{"compound": "NaSr3Be3(BO3)3F4", "space_group": "R3m", "system": "at 300 kelvin", "method": "DFT (r2SCAN)", "median free path (heat carriers) [nm]": 8.6, "median speed (heat carriers) [km/s]": 2.9, "median lifetime (heat carriers) [ps]": 3.0}
{"compound": "scandium selenide ScSe2", "space_group": "C2/m", "method": "r2SCAN with spin–orbit coupling", "remark": "The undoped crystal's own electrons and holes change the coefficient by 10 μV/K or more up to 10¹⁸ per cm³ at 900 K, and the second set's often at heavier doping and lower temperature too. Those values hang on the gap, and on giving electrons and holes the same relaxation time. r2SCAN usually makes a gap too narrow. HSE06 gives these bands a gap of 1.90 eV", "undoped Seebeck coefficient with scattering by density of states (900 K) [μV/K]": -478}
{"compound": "ordered ZnGe0.5Si0.5P2", "space_group": "I-4", "system": "Al on the Zn site, site 2a: 0 0 0", "method": "r2SCAN with HSE06 band edges", "transition level above valence band (+1/0) [eV]": 1.83, "transition level below conduction band (+1/0) [eV]": 0.05}
{"compound": "FeB-type HfSi", "space_group": "Pnma", "measured": "a = 6.889, b = 3.772, c = 5.223 Å (diffraction, on the paper's own axes), density = 10.28 g/cm³ (X-ray)", "method": "DFT (r2SCAN)", "lattice constant a [Å]": 6.866, "lattice constant b [Å]": 3.773, "lattice constant c [Å]": 5.225, "density [g/cm³]": 10.14, "mean distance to the nearest neighbour [Å]": 2.577, "mean distance from Si to its 9 nearest neighbours [Å]": 2.681}
{"compound": "InAs0.5625P0.4375/In0.8125Al0.1875As on In0.875Ga0.125As(001)", "method": "HSE06 with spin–orbit coupling", "electron barrier from the first layer into the second [eV]": 0.044, "hole barrier from the first layer into the second [eV]": -0.061, "computed first layer's gap [eV]": 0.695, "computed second layer's gap [eV]": 0.679}
{"compound": "La2Cl5At", "space_group": "Pm", "method": "DFT (r2SCAN)", "lattice constant a [Å]": 7.472, "lattice constant b [Å]": 4.418, "lattice constant c [Å]": 7.888}
{"compound": "alpha-dysprosium", "measured": "shear modulus = 24.7 GPa (α, hcp, 300 K), Young's modulus = 61.4 GPa (α (hcp), 300 K), Poisson's ratio = 0.247 (α, 298 K), C11 = 74.7 GPa (hcp, single crystal, 298 K), C12 = 26.16 GPa (α, hcp, single crystal, 298 K, adiabatic), C13 = 21.8 GPa (single crystal)", "method": "MS2", "isotropic shear modulus [GPa]": 26.6, "isotropic Young's modulus [GPa]": 65.6, "isotropic Poisson's ratio": 0.236, "elastic constant C11 [GPa]": 72.2, "elastic constant C12 [GPa]": 18.9, "elastic constant C13 [GPa]": 26.5}
{"compound": "intermetallic Dy5Mg24", "space_group": "I-43m", "method": "DFT (r2SCAN)", "permittivity at 633 nm (ε1)": -18, "permittivity at 633 nm (ε2)": 17}
{"compound": "Pm-3m PbTiO3(100) grown on P-4m2 InGaP2(001) [zincblende (100)]", "method": "r2SCAN+rVV10 with HSE06 band edges", "valence offset (film less substrate) [eV]": -1.49, "conduction offset (film less substrate) [eV]": -0.56}
{"compound": "ordered CsTa0.5Nb0.5O3", "space_group": "Amm2", "method": "MACE-MPA-0+D3(BJ) (machine-learned potential)", "lowest optical phonon at the zone centre (negative if imaginary) [cm⁻¹]": 102.0}
{"compound": "lanthanum iron zinc oxide La2FeZnO6", "space_group": "R-3", "system": "at p = 5 GPa", "method": "DFT (PBEsol)", "lowest optical phonon at the zone centre (negative if imaginary) [cm⁻¹]": 63.47}
{"compound": "scandium palladium selenide ScPd5Se", "space_group": "P4/mmm", "method": "DFT (r2SCAN)", "states at the Fermi level per eV per atom of its element (Sc 3d)": 0.35, "states at the Fermi level per eV per atom of its element (Pd 4d)": 0.38, "states at the Fermi level per eV per atom of its element (Se 4p)": 0.66}
{"compound": "rubidium titanium fluoride Rb2TiF5", "space_group": "Immm", "method": "r2SCAN+U", "electron mass (along a) [m_e]": 5.1}
{"compound": "intermetallic La3Zn2Al3", "space_group": "Cmcm", "method": "DFT (r2SCAN)", "plasma frequency [eV]": 1.58, "rms Fermi velocity [×10⁵ m/s]": 2.60, "resistivity times mean free path [×10⁻¹⁶ Ω m²]": 56.4, "lowest plasma frequency [eV]": 1.43, "highest plasma frequency [eV]": 1.81, "resistivity times mean free path along best axis [×10⁻¹⁶ Ω m²]": 43.3}
{"compound": "intermetallic Ta5Mo4Cr", "space_group": "P4/mmm", "method": "DFT (r2SCAN)", "elastic constant (C11) [GPa]": 375, "elastic constant (C12) [GPa]": 141, "elastic constant (C13) [GPa]": 151, "elastic constant (C33) [GPa]": 372, "elastic constant (C44) [GPa]": 57.9, "elastic constant (C66) [GPa]": 63.3}
{"compound": "MgRh3Al2", "space_group": "P4/mmm", "method": "DFT (r2SCAN)", "computed band gap [eV]": 0.00}
{"compound": "C7H15NO10Zn", "space_group": "P-1", "method": "r2SCAN+rVV10", "nearest neighbours (H–O) [Å]": 0.98, "nearest neighbours (H–C) [Å]": 1.08, "nearest neighbours (C–O) [Å]": 1.25, "nearest neighbours (N–C) [Å]": 1.33, "nearest neighbours (C–C) [Å]": 1.38, "nearest neighbours (Zn–O) [Å]": 2.03}
{"compound": "cesium strontium neptunium selenide Cs3Sr2NpSe6", "space_group": "C2/m", "method": "r2SCAN+rVV10", "sizes of spin moments (with spin-orbit coupling, Np) [μB]": 2.41}
{"compound": "Ta3Co on amorphous HfSiO4", "method": "DFT (r2SCAN)", "remark": "a learned potential made the glass; this method failed a lab check: effective work function on HfO₂", "effective work function [eV]": 4.167}
{"compound": "Al11O15N", "space_group": "P1", "system": "C on O's site, site 1a at 0.78 0.74 0.99, in the growth that favours it most", "method": "r2SCAN with HSE06 band edges", "formation energy with Fermi level in mid gap [eV]": 3.86}
{"compound": "Ag4Zn3Al2", "space_group": "P-1", "method": "DFT (r2SCAN)", "reflectance (450 nm) [%]": 69, "reflectance (550 nm) [%]": 66, "reflectance (633 nm) [%]": 67, "reflectance (650 nm) [%]": 67}
{"compound": "bismuth aluminum oxide BiAlO3", "space_group": "Pnma", "method": "hybrid DFT (HSE06)", "computed least direct gap [eV]": 3.67, "computed band gap with spin-orbit coupling [eV]": 2.91, "computed least direct gap with spin-orbit coupling [eV]": 3.09}
{"compound": "GaPS2TeSe", "space_group": "P1", "method": "DFT (r2SCAN)", "lowest optical phonon at the zone centre (negative if imaginary) [cm⁻¹]": 59.80, "mean electronic relative permittivity": 6.438, "long-wavelength refractive index (mean over directions)": 2.537}
{"compound": "La5P3Te", "space_group": "Cmcm", "method": "hybrid DFT (HSE06)", "energy of formation [eV/atom]": -1.64}
{"compound": "zircon-type hafnium silicate", "system": "P on the Si site next to N on the O site", "method": "DFT (r2SCAN)", "remark": "N_O–P_Si(-4) has rearranged away from the named sites; some electrons of N_O–P_Si(-4) may be the host's own; some electrons of P_Si(-3) may be the host's own", "binding energy (positive if they attract) (N_O(-1) + P_Si(-3) → N_O–P_Si(-4)) [eV]": -0.54}
{"compound": "hafnium zirconium nitride Hf5ZrN3", "space_group": "C2/m", "method": "DFT (r2SCAN)", "volume [Å³/atom]": 15.5}
{"compound": "calcium zinc oxide Ca2ZnO3", "space_group": "Cmc2_1", "method": "DFT (r2SCAN)", "electronic permittivity": 3.41, "ionic permittivity": 6.12, "refractive index": 1.85, "birefringence": 0.019, "reflectance below the gap": 0.088, "electronic polarisability [Å³ per formula unit]": 9.35}
{"compound": "intermetallic Mg3RhGa", "space_group": "Cmcm", "method": "DFT (r2SCAN)", "mean Bader basin volume (Mg) [Å³]": 7.0, "mean Bader basin volume (Rh) [Å³]": 40.4, "mean Bader basin volume (Ga) [Å³]": 28.2}
{"compound": "Fm-3m CrN(100)/F-43m ZnSe(110) stack", "method": "r2SCAN+rVV10", "work of separation [J/m²]": 0.61, "shortest distance across [Å]": 2.06, "interface dipole [eV]": -0.69}
{"compound": "Mg2GeSiN4", "space_group": "Pmn21", "system": "interstitial Na", "method": "r2SCAN, against HSE06's band edges", "defect's donor level, below the conduction-band bottom [eV]": 0.39, "defect's deepest level, from the nearer band edge [eV]": 0.39}
{"compound": "a-Hf0.85Ba0.15O1.85", "method": "r2SCAN+rVV10", "remark": "a learned potential made the glass", "electronic dielectric constant": 4.11, "static dielectric constant": 19.2}
{"compound": "Mg3Cu4S5Se2", "space_group": "R3m", "method": "DFT (r2SCAN)", "volume [Å³/atom]": 20.3}